| formula | space group | case | theory | remark | result | expt. |
|---|---|---|---|---|---|---|
| Ag2In | Cmcm | - | DFT (r2SCAN) | - | free-carrier plasma energy without interband screening 7.92 eV; unscreened plasma energy (minimum over polarisation directions) 7.57 eV; lowest plasmon energy ħω_pl 8.58 eV; LSPR quality factor −ε′/ε″ (λ = 633 nm) 0.59; solar absorptance of an opaque sample 24 %; fraction of daylight transmitted by a 10-nm-thick film 22 % | - |
| tetragonal Sr<sub>2</sub>LaSnO | P4/mmm | - | DFT (PBEsol) | - | volume per atom 26 Å^3/atom | - |
| Sc3TiAl4 | P4/mmm | - | DFT (r2SCAN) | - | ⟨ε<sub>2</sub>^inter⟩ (800–2500 nm) 25 | - |
| monoclinic Tl<sub>2</sub>(SH)Cl | P2<sub>1</sub>/m | - | r²SCAN+rVV10 | - | formation energy relative to the convex hull 22 meV per atom; E<sub>coh</sub> 2.93 eV atom⁻¹; density 6.41 g/cc; E<sub>form</sub> (SOC) -0.584 eV atom⁻¹ | - |
| Sr2DyRuO6 | P21/c | - | DFT (r2SCAN) | - | b-axis electron effective mass 0.61 m₀; electron mass parallel to the a-axis 0.73 m₀ | - |
| K3PbIrO6 | R-3c | - | r²SCAN shifted to the HSE06 gap | - | n(0) 2.47; electronic dielectric constant 6.09; Δn (long-wavelength limit) 1.170; optical birefringence at 589 nm 4.669; photon energy at which the direct absorption coefficient reaches 1 μm⁻¹ 1.79 eV | - |
| hexagonal Zr<sub>3</sub>InN<sub>2</sub> | P6<sub>3</sub>/mmc | at 12 GPa | TM | - | near-Fermi-level density of states (DOS, window half-width ≈ 0.4 eV) 0.466 states/eV per atom | - |
| ilmenite (TiFeO<sub>3</sub>) | - | - | DFT (r2SCAN) | without LO-TO splitting | highest-frequency Γ mode without LO–TO splitting 613 cm-1 | highest zone-centre phonon 681.7 cm⁻¹ (ilmenite, 300 K, Raman spectroscopy) |
| orthorhombic VIrB | Pnma | - | DFT (PBEsol) | - | magnetization M 0.0 Bohr magnetons per atom | - |
| rocksalt MgSe | - | F substituting for Se | hybrid DFT (HSE06) | - | transition level ε(+1/0) measured from the VBM 2.64 eV; transition level ε(+1/0) measured down from the CBM 0.01 eV | - |
| orthorhombic BaZnSnS<sub>4</sub> | Fdd2 | Ni substituting for Sn, site 16b at 0.07 0.38 0.29 | r²SCAN+rVV10 with HSE06 band edges | further charges may be stable | transition level ε(-1/-2) measured from the VBM 2.42 eV; transition level ε(-1/-2) measured down from the CBM 1.00 eV | - |
| triclinic NbS<sub>2</sub>F<sub>2</sub> | P-1 | at 300 K | r²SCAN+rVV10 | - | 50% quantile of the κ<sub>L</sub>-weighted phonon frequency distribution for a 100 nm grain size 75 cm-1; 90% quantile of the κ<sub>L</sub>-weighted phonon frequency distribution for a 100 nm grain size 168 cm-1 | - |
| orthorhombic Cu<sub>2</sub>CdSiSe<sub>2</sub>Te<sub>2</sub> | Fmm2 | -1.5% biaxial strain in the (100) plane | PET-OMAD-S (machine-learned potential) | - | volume per atom 24 Å^3/atom | - |
| rhombohedral NiAsO<sub>3</sub> | R3 | - | r²SCAN+U | - | theoretical smallest direct gap 2.55 eV | - |
| monoclinic CuNb<sub>13</sub>O<sub>33</sub> | C2/m | Nb on the Cu site | DD-RSH-CAM | By its imaginary polar vibration the perfect crystal would distort at 0 K, and these numbers are for the undistorted form | transition level ε(+3/+2) measured from the VBM 2.71 eV; transition level ε(+3/+2) measured down from the CBM 0.31 eV | - |
| hexagonal Sc<sub>3</sub>RhAl<sub>3</sub>Ge<sub>2</sub> | P-62m | - | DFT (r2SCAN) | - | ω<sub>p</sub> 2.72 eV; r.m.s. Fermi speed 4.07 ×10⁵ m/s; product of resistivity and mean free path 28.3 ×10⁻¹⁶ Ω m²; minimum plasma frequency 2.65 eV; largest intraband plasma frequency 2.85 eV; resistivity scaling figure of merit ρλ for the best axis 23.1 ×10⁻¹⁶ Ω m² | - |
| Ag3Sc3ZrS8 | R-3m | electrons | r²SCAN + spin-orbit coupling | The undoped crystal's own electrons and holes change the coefficient by 10 μV/K or more up to 10¹⁸ per cm³ at 900 K, and the second set's often at heavier doping and lower temperature too. Those values hang on the gap, and on giving electrons and holes the same relaxation time. r2SCAN usually makes a gap too narrow. HSE06 gives these bands a gap of 2.13 eV | 900 K Seebeck coefficient when doped to 1e+18 carriers per cubic centimeter -780 uV/K; 900 K Seebeck coefficient when doped to 1e+19 carriers per cubic centimeter -592 uV/K; 900 K Seebeck coefficient when doped to 1e+20 carriers per cubic centimeter -395 uV/K; 900 K Seebeck coefficient when doped to 1e+21 carriers per cubic centimeter -204 uV/K | - |
| largely disordered NbTl gate electrode on a-Al<sub>2</sub>O<sub>3</sub>, with 4.5 O/nm² at the interface | - | - | r²SCAN with HSE06 band edges | a learned potential made the glass; doubtful | barrier height Φ<sub>Bp</sub> 3.94 eV | - |
| hexagonal LaZnAsN | P6<sub>3</sub>mc | - | DFT (r2SCAN) | - | magnetization M 0.1 Bohr magnetons per atom | - |
| orthorhombic Na<sub>2</sub>PtO<sub>3</sub> | Fddd | at 600 K | DFT (r2SCAN) | - | 50% quantile of the κ<sub>L</sub>-weighted phonon frequency distribution for a 100 nm grain size 80 cm-1; 90% quantile of the κ<sub>L</sub>-weighted phonon frequency distribution for a 100 nm grain size 222 cm-1 | - |
| NbSb3(PO4)6 | R3 | - | DFT (r2SCAN) | signs depend on the cell's orientation | SHG coefficient d<sub>33</sub> -1.62 pm/V; SHG coefficient d<sub>31</sub> 0.71 pm/V; SHG coefficient d<sub>22</sub> 0.56 pm/V; SHG coefficient d<sub>11</sub> -0.10 pm/V | - |
| Zn3Se2S | Cc | - | DFT (r2SCAN) | - | nearest-neighbour bond length d(Zn–S) 2.34 Å; nearest-neighbour bond length d(Zn–Se) 2.44 Å | - |
| tetragonal HfCo<sub>2</sub>Pd | P4/mmm | - | DFT (r2SCAN) | - | logarithmic derivative of the magnetic moment with respect to volume 1.39; bulk modulus B 171 GPa | - |
| monoclinic Fe<sub>7</sub>Ni<sub>5</sub> | C2/m | double counting: fixed, bands: r2scan, kelvin: 600 | r²SCAN+DMFT at 600 K with a fixed double counting | - | magnetic-ion character at the poorer band edge in DMFT, set to 0 if gapless or if a wide band determines the gap 0.00 %; mean persistent Fe moment (DMFT) 1.83 Bohr magnetons | - |
| monoclinic ordered In<sub>0.5</sub>Ga<sub>0.5</sub>S(010) surface | C2/c | 11.9 Å film | DFT (LDA) | - | surface electron affinity χ 5.4 eV | - |
| orthorhombic CaGe<sub>2</sub>O<sub>5</sub> | - | - | hybrid DFT (HSE06) | - | heat of formation -2.1 eV atom⁻¹ | - |
| YAgTe2 | P-421m | interstitial Ag | hybrid DFT (HSE06) | - | transition level ε(+1/0) measured from the VBM 1.43 eV; transition level ε(+1/0) measured down from the CBM 0.02 eV | - |
| In<sub>0.9375</sub>Ga<sub>0.0625</sub>As<sub>0.6875</sub>P<sub>0.3125</sub>–InAsP (P content 50%) heterointerface, (001) orientation, at the in-plane lattice constant of GaSb | - | - | HSE06 + spin-orbit coupling | - | E<sub>c</sub>(second layer) - E<sub>c</sub>(first layer) 0.091 eV; E<sub>v</sub>(first layer) - E<sub>v</sub>(second layer) 0.074 eV; theoretical band gap E<sub>g</sub> of the first layer 0.446 eV; theoretical band gap E<sub>g</sub> of the second layer 0.610 eV | - |
| monoclinic NH<sub>4</sub>NaMnP<sub>2</sub>O<sub>7</sub>·3H<sub>2</sub>O | Cc | - | r²SCAN+U | - | formation energy relative to the convex hull 0.0 meV per atom; density 2.43 g/cc | - |
| tetragonal SrCu<sub>2</sub>O<sub>4</sub> | I4<sub>1</sub>/a | Li substituting for Sr, in equilibrium with the phases into which the crystal would decompose | r²SCAN with HSE06 band edges | - | formation energy in the +1 charge state with the Fermi level at the valence band maximum 2.12 eV; formation energy in the -1 charge state with the Fermi level at the valence band maximum 3.90 eV | - |
| LaRh6GeSi3 | P-6m2 | - | DFT (r2SCAN) | - | lanthanum 5d density of states at the Fermi energy per eV per lanthanum atom 0.35; lanthanum 4f density of states at the Fermi energy per eV per lanthanum atom 0.042; rhodium 4d density of states at the Fermi energy per eV per rhodium atom 0.36; germanium 4s density of states at the Fermi energy per eV per germanium atom 0.054; germanium 4p density of states at the Fermi energy per eV per germanium atom 0.13; silicon 3p density of states at the Fermi energy per eV per silicon atom 0.15 | - |
| WRu2Pt | P4/mmm | - | DFT (r2SCAN) | - | density of states at the Fermi energy 0.40 per eV per atom | - |